CaLaAsTe (P42/mmc) was studied in r2SCAN+rVV10, where its energy of formation equals -1.84 eV/atom.
cubic YB6(110) covered by bcc Na(110), fit 4 was studied in r2SCAN+rVV10, where its work of separation equals 1.88 J/m², its shortest distance across equals 2.69 Å and its contact potential equals -2.55 eV.
B2 VTc(100) covered by bcc Na(100), fit 2 was studied in r2SCAN+rVV10, where its work of separation equals 1.17 J/m², its shortest distance across equals 3.05 Å and its contact potential equals -1.26 eV.
Within r2SCAN with spin–orbit coupling, La2AlVO6 (P21/c) is found to have an orbital moments (spins along b, V) of -0.037 μB.
Within DFT-r2SCAN, TiV2Pd9 (P4/mmm) is found to have an energy of formation of -0.40 eV/atom.
Within SevenNet-0 (machine-learned potential), CoPt2NiSi2 (R3m) (+1.5% biaxial strain in the (0001) plane, other dimensions held) (remark: doubtful: it relaxed to a cell whose proportions differ from the given one's by over 8%) is found to have an energy relative to the unstrained cell of 8.035 meV/atom and a mean in-plane stress, positive in tension of 5.938 GPa.
PmScS3 (#62) was studied in DFT-r2SCAN, where its electron mass (along a) equals 1.8 m_e, its electron mass (along c) equals 2.0 m_e and its electron mass (along b) equals 2.3 m_e.
NaSm(SeO3)(SeO4) (#14) was studied in DFT-r2SCAN, where its volume equals 13.8 Å³/atom. In experiments on it, the volume is 13.85 Å³/atom (diffraction).
Within DFT-HSE06, LiGa2SbTe2 (#119) is found to have a calculated least direct gap of 1.12 eV.
Within DFT-HSE06, BaInCrF6 (#156) is found to have a sizes of the largest moments within atomic spheres (Cr) of 2.42 μB.
Within r2SCAN with the coupling to phonons, Zr5Mo (C2/m) (spin-orbit: if heavy) is found to have a Sommerfeld coefficient γ in r2SCAN, with any correction for spin-orbit coupling of 30.58 mJ/(mol K²).
Within r2SCAN with spin–orbit coupling, holes in ordered Cd0.25Zn0.75O (#156) (remark: The undoped crystal's own electrons and holes change the coefficient by 10 μV/K or more up to 10¹⁸ per cm³ at 600 K and up to 10¹⁹ at 900 K, and the second set's often at heavier doping and lower temperature too. Those values, of which some even have their sign reversed, hang on the gap, and on giving electrons and holes the same relaxation time. r2SCAN usually makes a gap too narrow. HSE06 gives these bands a gap of 1.70 eV) is found to have a Seebeck coefficient at 300 K (doping 1e+18 per cm³) of 665 μV/K, a Seebeck coefficient at 300 K (doping 1e+19 per cm³) of 467 μV/K, a Seebeck coefficient at 300 K (doping 1e+20 per cm³) of 271 μV/K and a Seebeck coefficient at 300 K (doping 1e+21 per cm³) of 84 μV/K.
Pr3OsSi (133) (#69) was studied in DFT-r2SCAN, where its surface energy equals 0.91 J/m2.
InGaVF6 (#149) was studied in r2SCAN+U and HSE06, where its static permittivity equals 10.9.
Within r2SCAN+U, BaSrCu2O4 (#38) is found to have a net moment of 0.00 μB/atom.
Fe3Co (#71) was studied in DFT-PBEsol, where its energy of formation equals -0.02 eV/atom.
CaCu2In (#51) was studied in DFT-r2SCAN, where its field gradient Vzz (Ca) equals 1.61 ×10²¹ V/m², its field gradient's asymmetry (Ca) equals 0.14, its quadrupole coupling size (Ca) equals 1.59 MHz, its highest NQR line (Ca) equals 0.339 MHz, its field gradient Vzz (In) equals 3.78 ×10²¹ V/m² and its field gradient's asymmetry (In) equals 0.34.
ZrNbGa (#194) (spin-orbit: if heavy) was studied in linear response in r2SCAN, where its electron-phonon coupling λ equals 0.34.
Within optB88-vdW, a neutral Sr-on-Ca antisite (site 3 of 3) in SrCa5Ag6 (P2/m) (24-atom cell) is found to have a density of states within about 0.4 eV of the Fermi level of 0.679 states/eV per atom.
Within r2SCAN-L, a cadmium dopant on a plutonium site in PuBr3 (plutonium tribromide) (#63) (1/6 substitution) (remark: doubtful) is found to have a density of states within about 0.4 eV of the Fermi level of 0.707 states/eV per atom and a spin polarisation near the Fermi level of 99.97 %.
Within r2SCAN+U, jimboite (manganese orthoborate) is found to have an electron density of states mass of 0.48 m_e, an effective density of conduction states at 300 K of 8.3e+18 per cm³, a distance to the next conduction band of its spin of 0.88 eV, a hole mass of 7.0 m_e, a hole density of states mass of 12 m_e and an effective density of valence states at 300 K of 1.1e+21 per cm³.
orthorhombic GeS(100) covered by hexagonal CdS(11-20) was studied in r2SCAN+rVV10, where its work of separation equals 0.30 J/m², its shortest distance across equals 2.88 Å and its interface dipole equals 0.42 eV.
Within r2SCAN+rVV10, the berlinite-type AlPO4(10−12)–Ni(001) interface is found to have a spacing of 1.54 Å.
a-Ni45Hf31P24 was studied in DFT-r2SCAN (remark: a learned potential made the glass; this method failed its lab check), where its total thermal conductivity (100 K) equals 1.32 W/(m K), its total thermal conductivity (150 K) equals 1.85 W/(m K), its total thermal conductivity (200 K) equals 2.37 W/(m K), its total thermal conductivity (250 K) equals 2.87 W/(m K), its total thermal conductivity (400 K) equals 4.36 W/(m K) and its total thermal conductivity (500 K) equals 5.36 W/(m K).